DFT results

hybrid DFT (HSE06) gives lutetium chloride (LuCl3) in C2/m, monoclinic a calculated band-gap energy of 6.16 eV. In experiments on PbBr2 (Pnma), the band gap is 4.23 eV (from exciton spectrum). B3LYP gives orthorhombic lead bromide a calculated band-gap energy of 3.90 eV. DFT (r2SCAN) gives the (100) surface plane of titanium tin nitride (Ti3Sn2N5) in C2/m, monoclinic (20.0 Å thick) a calculated band-gap energy of 0.00 eV. hybrid DFT (HSE06) gives O6Te2Tl in Fd-3m, cubic a calculated band-gap energy of 0.00 eV. hybrid DFT (HSE06) predicts that LuScTi2O7 in C2 has a calculated band-gap energy of 5.50 eV. As measured, AgAlO2 (Pna21) has an optical gap of 2.8 eV (give or take 0.1, at an unstated temperature, by diffuse reflectance, on a powder). an optimally tuned hybrid with spin-orbit coupling predicts that silver aluminate (AgAlO2) in P63/mmc, hexagonal has a calculated band-gap energy of 3.60 eV. hybrid DFT (HSE06) predicts that MnPd5 intermetallic in P-62m, hexagonal (sheared by +6.75% between the [1-100] and [11-20] axes) (remark: not the ground state) has a calculated band-gap energy of 0.00 eV. hybrid DFT (HSE06) predicts that Al2AsGeK in P63mc, hexagonal has a calculated band-gap energy of 0.73 eV. DFT-LDA gives yttrium gold phosphide (YAuP2) in I-4m2, tetragonal a calculated band-gap energy of 0.00 eV. hybrid DFT (HSE06) gives RbCuPa2S5 in I4/mcm a calculated band-gap energy of 0.57 eV. hybrid DFT (HSE06) gives cesium palladium sulfide (CsPdS) in C2/m, monoclinic a calculated band-gap energy of 0.00 eV. DFT-LDA predicts that Pt2S2Se4Ti in P3m1, trigonal (under an applied pressure of 0.5 GPa) has a calculated band-gap energy of 0.00 eV.